Compound  Space group  Functional  Remark  Result  lab value
Cr  Im-3m  MS2  -  compressional wave velocity v<sub>p</sub> 7.01 km s⁻¹; v<sub>T</sub> 4.52 km s⁻¹; T<sub>Debye</sub> 641 K  longitudinal speed of sound = 6.612 km/s (298 K, quasi-isotropic), transverse speed of sound = 4.03 km/s (isotropic), Debye temperature = 630 K (compiled low-temperature limit)
monoclinic Cu<sub>2</sub>GeS<sub>3</sub>  -  DFT (LDA)  -  compressional wave velocity v<sub>p</sub> 5.59 km s⁻¹; v<sub>T</sub> 2.89 km s⁻¹; T<sub>Debye</sub> 368 K  longitudinal speed of sound = 5.66 km/s (298 K, ultrasonic), Debye temperature = 252 K
CoSb3  Im-3  revPBE+D3  -  compressional wave velocity v<sub>p</sub> 4.83 km s⁻¹; v<sub>T</sub> 2.86 km s⁻¹; T<sub>Debye</sub> 333 K  longitudinal speed of sound = 4.76 km/s (skutterudite, 298 K, 99% dense), transverse speed of sound = 2.64 km/s, Debye temperature = 307 K (skutterudite, 298 K, from elastic constants, 99.5% dense)
glassy Si–B–O–N (20 at.% Si, 19.2 at.% B, 45 at.% O and 15.8 at.% N)  -  r²SCAN+rVV10  a learned potential made the glass  P-wave velocity V<sub>P</sub> 6.02 km s⁻¹; transverse sound velocity v<sub>t</sub> 3.45 km s⁻¹  -
glassy Si–B–O–N (24.4 at.% Si, 16.2 at.% B, 32.1 at.% O and 27.3 at.% N)  -  r²SCAN+rVV10  a learned potential made the glass  P-wave velocity V<sub>P</sub> 7.41 km s⁻¹; transverse sound velocity v<sub>t</sub> 4.28 km s⁻¹  -
glassy Si<sub>24.9</sub>B<sub>10.2</sub>O<sub>65</sub>  -  r²SCAN+rVV10  a learned potential made the glass; the cells have voids  P-wave velocity V<sub>P</sub> 5.40 km s⁻¹; transverse sound velocity v<sub>t</sub> 3.23 km s⁻¹  -